Calculated properties

| compound | symmetry | case | measured | method | bulk modulus [GPa] |
|---|---|---|---|---|---|
| α-EuB₂O₄ | - | - | - | r2SCAN | 77 |
| CaRh₃Zn₂ | P6/mmm | - | - | PBEsol | 139 |
| YIrGa₅ | P4/mmm | - | - | r2SCAN | 101 |
| YMg₂Pt₂ | I4/mmm | - | - | r2SCAN | 99 |
| Ca₂SiO₄ | C2/c | - | Ca2SiO4 (P21/c): bulk modulus = 103 GPa (powder) | r2SCAN | 77 |
| NiRe₂O₈ | C2/m | - | - | r2SCAN+U+rVV10 | 22 |
| Ag₆SnBi | Pmm2 | - | - | r2SCAN | 82 |
| AgZn₂BO₄ | I-42m | - | - | r2SCAN+rVV10 | 169 |
| Ta3VIr4 | P2/m | - | - | r2SCAN | 290 |
| SmPtSi | I41md | - | - | r2SCAN | 128 |
| In₄Sb₃Se | I-42m | - | - | r2SCAN+rVV10 | 42 |
| Ca3Ga2O6 | I4/mmm | - | - | r2SCAN | 140 |
| Pt5ZnGe | P4/mmm | - | - | r2SCAN | 215 |
| Zn₇Ga₂Ge₃O₁₆ | P2 | - | - | r2SCAN | 189 |
| HfZrB4 | P6/mmm | - | - | r2SCAN | 250 |
| Nb₄B₂SnSe | P-6m2 | - | - | PBEsol | 172 |
| Ba₂CoGe₂O₇ | P-42₁m | - | - | r2SCAN+U | 83 |
| Li₄Pr₃Ge₄ | Immm | - | - | r2SCAN | 60 |
| C11b Hf₂Cu | - | - | - | r2SCAN | 127 |
| V₂P₃O₁₀ | P2₁/m | - | - | r2SCAN+U | 123 |
| CuInSn | R-3m | - | - | PET-OMat-S (machine-learned potential) | 56 |
| U3Si | I4/mmm | started as Fmmm | U3Si (I4/mcm): bulk modulus = 101.8 GPa | PET-OMat-S (machine-learned potential) | 130 |
| MnIn₂Cr₂S₆ | C2/m | - | - | r2SCAN | 69 |
| Mn₂FeSn | Imm2 | - | - | r2SCAN | 93 |
| ordered Cs₀.₂Rb₀.₈Cl | Immm | - | - | PET-OMAD-S (machine-learned potential) | 16 |
| Sr₃BiN | Pm-3m | - | - | r2SCAN | 48 |
| InNiBi | F-43m | - | - | PBEsol | 85 |
| PmHg₂Te | Cmcm | - | - | r2SCAN+rVV10 | 60 |
| Ni₃Cu₅ | Cmmm | - | - | PBEsol | 192 |
| CuRh2Te4 | Fd-3m | - | - | r2SCAN | 82 |
| Ba₃Sc₂F₁₂ | P4/mbm | - | - | r2SCAN | 67 |
| Pt₅InGe | P4/mmm | - | - | r2SCAN | 211 |